With r2SCAN with HSE06 band edges, we obtain for a Te-on-Sb substitution in La1 O1 Sb1 Zn1 in P4/nmm, #129 (at the allowed chemical potentials that minimize its formation energy) a formation energy E_f of the defect with charge +1 for a Fermi level at the top of the valence band of 0.39 eV and a formation energy E_f of the defect with charge 0 for a Fermi level at the top of the valence band of 0.96 eV. Calculations on C16H12N2NiO5 in P-1, #2 with r2SCAN+rVV10 shifted to the HSE06 gap yield a refractive index at 589 nm in a direction 34° from the a axis of 1.57, a n(589 nm) at 33° from the b axis of 1.92 and an index of refraction at 589 nm for light polarized 41° from the c-axis of 1.99. Calculations on Cl6 K1 Li2 Y1 in R3, #146 with r2SCAN+rVV10 yield a density of states effective mass for electrons of 20 m_e, a conduction band effective density of states Nc at room temperature of 2.3e+21 cm^-3, a ΔE to next CB of 0.01 eV, a mh of 6.7 m_e, a density-of-states mass md* for holes of 19 m_e and a Nv at room temperature of 2.1e+21 cm^-3. With HISS, we obtain for a Pt-on-Au substitution (site 2 of 3) in Au3 Cu1 in C2/m, #12 (1 of 24 replaced) a density of electronic states g(E) within roughly 0.4 eV on either side of the Fermi level of 0.218 states/eV per atom. With DFT (r2SCAN), we obtain for Hf4 In3 Ti1 in P4/mmm, #123 a bare Drude plasma energy of 3.93 eV, a smallest principal Drude plasma energy ħω_p of 2.29 eV, an energy of the lowest-lying plasmon of 14.35 eV, an αs (opaque sample) of 45 %, a light transmittance τv of a 10 nm layer of 25 % and a width of the photon-energy range with hyperbolic dispersion of 0.00 eV. Calculations on lead sesquioxide (Pb2O3) in P21/c, #14 (under 12 GPa) with DFT (r2SCAN) yield a lowest optical-branch frequency at the BZ center (negative for an imaginary mode) of 47.84 1/cm, a mean electronic dielectric constant ε∞ of 6.814 and a directionally averaged long-wavelength refractive index of 2.610. Calculations on Fr2TeCl4 in I4/mmm with r2SCAN+rVV10 yield an E above hull of 67 meV atom⁻¹, a theoretical density of 4.32 g/cm³ and a formation energy with SOC of -1.601 eV per atom. Calculations on Br4 I2 Se1 Tl2 in I4/m, #87 with r2SCAN+rVV10 yield a mn* parallel to the (001) plane of 0.68 m_e and a c-axis electron effective mass of 0.33 m_e. With DFT (r2SCAN), we obtain for Co3 Ga1 in Pmmn, #59 an average Bader charge of Co of -0.06 e and an average Bader charge of Ga of 0.17 e. Calculations on anatase titanium dioxide in I41/amd, #141 (+0.75% uniaxial deformation along [100]) with LDA (VWN) yield a theoretical band gap Eg of 2.01 eV. In the lab, unstrained TiO2 (anatase, I41/amd) shows a band gap of 3.2 eV. Calculations on Al2 Mn3 Pd1 Zr2 in P3m1, #156 (ferromagnetic) with DFT-PBEsol yield a total magnetic moment per atom of 0.93 Bohr magnetons per atom. With r2SCAN, static, by perturbation theory, we obtain for Bi1 O6 Te1 V1 in P-421m, #113 a static Kurtz–Perry effective NLO coefficient dKP of 14.42 pm/V and a static SHG d_max (parallel polarizations) of 19.70 pm/V. Calculations on chalcopyrite silver indium selenide in I-42d, #122 with r2SCAN+rVV10 yield an Ag RMS displacement per axis at 298 K of 0.214 Å, an In RMS displacement per axis at 298 K of 0.138 Å and a Se RMS displacement per axis at 298 K of 0.149 Å. Calculations on As1 Bi3 Te2 in C2/c, #15 with r2SCAN+rVV10 yield a number of 4p electrons per arsenic atom in filled states of 3.5, an occupied As 4p band center relative to the Fermi level of -3.09 eV, a number of 5s electrons per tellurium atom in filled states of 1.9, an occupied Te 5s band center relative to the Fermi level of -11.63 eV, a number of 5p electrons per tellurium atom in filled states of 4.3 and an occupied Te 5p band center relative to the Fermi level of -3.26 eV. With DFT (r2SCAN), we obtain for Al1 Ga3 In1 N6 Sc1 in R3, #146 an average electron effective mass of 0.21 m_e. Calculations on Bi2 Cl1 Ho1 O4 in P4/mmm, #123 (at 300 kelvin) with DFT (r2SCAN) yield a grain-interior phonon thermal conductivity parallel to a at 100 nm grain size of 6.9 W/(m·K), an intragrain lattice thermal conductivity along b for a grain size of 100 nm of 6.9 W/(m·K) and a κL along c in a single 100 nm grain of 0.85 W/(m·K). With r2SCAN and r2SCAN+rVV10, we obtain for Ag1 In5 Se8 in P-42m, #111 a maximum Pockels coefficient r_max of 5.69 pm/V, a maximum electro-optic figure of merit n³r of 113 pm/V and a maximum n³r/ε with ε along the applied field of 10.2 pm/V. Calculations on B2 Co1 O6 Sr2 in C2/m, #12 (at 600 kelvin) with r2SCAN+U yield a lattice contribution to the thermal conductivity parallel to a of 2.1 W/(m·K), a b-axis lattice thermal conductivity of 2.2 W/(m·K) and a κL,c of 1.9 W/(m·K). Calculations on a N-on-O substitution in Au2 O7 Se2 in Pba2, #32 (4c site at fractional coordinates (0.12, 0.62, 0.36), chemical potentials from the compound's predicted decomposition products) with r2SCAN+rVV10 with HSE06 band edges yield a formation energy with the Fermi level at midgap of 4.43 eV. With DFT-PBEsol, we obtain for ordered Sc0.75In0.25N in I4/mmm, #139 (+2% uniaxial deformation along [001]) a theoretical direct gap Eg,dir of 0.644 eV. Calculations on B1 Co3 Hf1 in Pm-3m, #221 with DFT (r2SCAN) yield an ε2^inter(0.5 eV) of 36, an ε2^inter(0.75 eV) of 37, an ε2^inter(1 eV) of 34, an ε2^inter(1.25 eV) of 27, an ε2^inter(1.5 eV) of 21 and an ε2^inter(2 eV) of 19. With r2SCAN+rVV10, we obtain for Cs1 Gd1 S1 Te1 in P-6m2, #187 a mean atomic volume of 33.9 Å³/atom. With DFT (r2SCAN), we obtain for 4H-tin disulfide a shear modulus μ of 17 GPa and an E-modulus of 42 GPa. With DFT (r2SCAN), we obtain for In1 Rh4 Sn3 Sr2 in P-4m2, #115 a number of 4d electrons per rhodium atom in filled states of 8.6, an occupied Rh 4d band center relative to the Fermi level of -2.32 eV, a number of 5s electrons per indium atom in filled states of 1.2, an occupied In 5s band center relative to the Fermi level of -5.85 eV, a number of 5p electrons per indium atom in filled states of 2.1 and an occupied In 5p band center relative to the Fermi level of -3.11 eV. Calculations on melilite-type Sr2ZnGe2OS6 with DFT (r2SCAN) yield a Kurtz–Perry effective second-harmonic generation coefficient dKP of 0.52 pm/V, a maximum second-order NLO coefficient d for co-polarized fundamental and SH waves of 0.71 pm/V and a Miller coefficient of 0.012 pm/V. Calculations on Ga1 O3 Sc1 in R-3, #148 (at 600 kelvin) with DFT (r2SCAN) yield a lattice contribution to the thermal conductivity parallel to a of 5.4 W/(m·K), a b-axis lattice thermal conductivity of 5.4 W/(m·K) and a κL,c of 5.2 W/(m·K). With DFT (r2SCAN), we obtain for bismuth copper oxyselenide (BiCuOSe) in P4/nmm, #129 an E above hull of 0.0 meV atom⁻¹, a cohesive energy (E_coh) of 3.61 eV per atom, a theoretical density of 8.81 g/cm³ and a formation energy with SOC of -0.616 eV per atom. Measurements on it find a density of 8.9 g/cm³ (298 K, theoretical density from unit cell). Calculations on calcite-type iron borate with DFT (r2SCAN) yield a ΔHf of -2.12 eV per atom. With r2SCAN+rVV10, we obtain for Cs3 Fe1 S3 in Cmce, #64 an average Bader volume of Cs of 37.9 Å^3, an average Bader volume of Fe of 11.5 Å^3 and an average Bader volume of S of 35.5 Å^3. With DFT (r2SCAN), we obtain for ScNiPtZn in I-4m2 a K0 of 155 GPa. Calculations on Ag1 Ga1 Hf1 in Amm2, #38 with DFT-PBEsol yield a density of electronic states g(E) within roughly 0.4 eV on either side of the Fermi level of 0.538 states/eV per atom, a Hill shear modulus of 64.22 GPa, a VRH Young's modulus of 165.7 GPa, a highest phonon frequency at q = 0 for the cell used in the calculation of 224.9 1/cm, a Drude plasma energy ħω_p averaged over directions of 4.471 eV and a mean ρ0 × λ over crystal directions of 12.93 10⁻¹⁶ Ω m². Calculations on N2 Sc3 Zn1 in P63/mmc, #194 with DFT (r2SCAN) yield a light transmittance τv of a 10 nm layer of 55 %, a width of the photon-energy range with hyperbolic dispersion of 0.00 eV and an average interband contribution to Im(ε) in the 800–2500 nm range of 23.